Calculated properties

Calculations on NaBiTi<sub>2</sub>O<sub>6</sub> (BNT) in P4mm with DFT-r2SCAN yield a volume of 12.6 Å³ per atom.
Calculations on cubic boron monoarsenide with DFT-PBEsol yield a mean electronic relative permittivity of 9.796, a long-wavelength refractive index (mean over directions) of 3.130 and a birefringence (extraordinary less ordinary index) of 0.000. In experiments on it, the refractive index is 3.04 (at 908 nm, Fabry-Perot interference).
Calculations on CuFeSiO4 in I-4 with r2SCAN+rVV10 yield a computed least direct gap of 0.76 eV.
Calculations on ordered NiHfSe<sub>0.5</sub>S<sub>1.5</sub> in P3m1 (temperature: 600, doping: 21) with a constant relaxation time in r2SCAN with spin-orbit coupling yield a Seebeck coefficient with 10²¹ electrons per cm³ at 600 K from the bands alone of -167 μV/K and a Seebeck coefficient with 10²¹ holes per cm³ at 600 K from the bands alone of 33 μV/K.
With DFT-r2SCAN, we obtain for NaMn<sub>2</sub>InS<sub>4</sub> in P-3m1 a density of 3.68 g/cm³, an energy above competing phases of 14 meV/atom and a cohesive energy of 3.82 eV/atom.
With r2SCAN fit to orders, we obtain for Gd2MgTe4 in Fd-3m (transition: Néel) a Curie-Weiss temperature by the fit to orders of -10 K.
With DFT-r2SCAN, we obtain for M-type LuTaO4 in C2/c a magnetic moment of 0.00 μB per atom.
Calculations on ScTi<sub>2</sub>B<sub>2</sub>O<sub>2</sub> in R-3m with r2SCAN+rVV10 yield a density of 4.82 g/cm³, an energy above competing phases of 172 meV/atom, a cohesive energy of 6.77 eV/atom and a states at Fermi level of 0.46 per eV per atom.